At the r2SCAN+rVV10 level, ordered Sb2Se1.5S1.5 [P2_1/m] shows a volume per atom of 26.4 Å³/atom. According to revPBE, Au1 La1 [Pnma] has a volume per atom of 28.6 Å³/atom. At the r2SCAN level, Cu2 Pd1 Sc2 [I4/mmm] shows a volume per atom of 16.1 Å³/atom. At the r2SCAN level, C2 Mo5 [C2/c] shows a volume per atom of 12.9 Å³/atom. According to r2SCAN, Pd4CuSb [Cmmm] has a volume per atom of 15.3 Å³/atom. At the SevenNet-0+D3(BJ) (machine-learned potential) level, Br [Cmce] (remark: doubtful: it relaxed to a cell whose proportions differ from the given one's by over 8%) shows a volume per atom of 31.4 Å³/atom. In the lab, it shows a volume of 32.25 Å³/atom (80 K, diffraction). According to vdW-DF-C09, zinc blende MgSe ((001) in-plane biaxial strain of -1.6%) has a volume per atom of 26.4 Å³/atom. According to r2SCAN, C2 Sc1 Ta1 [R-3m] has a volume per atom of 11.7 Å³/atom. At the r2SCAN+D3(BJ) level, ordered Hf0.5Zr0.5S0.5SeTe0.5 [P1] shows a volume per atom of 26.6 Å³/atom. According to r2SCAN+rVV10, Br8 Cs1 H2 Os1 [P-1] has a volume per atom of 28.1 Å³/atom. At the r2SCAN level, Mo1 O8 V2 [Cmm2] shows a volume per atom of 13.0 Å³/atom. In experiments on it, the volume is 13.18 Å³/atom (diffraction). According to HSE06, Cd2 S3 Zn1 [Imm2] has a volume per atom of 23.5 Å³/atom.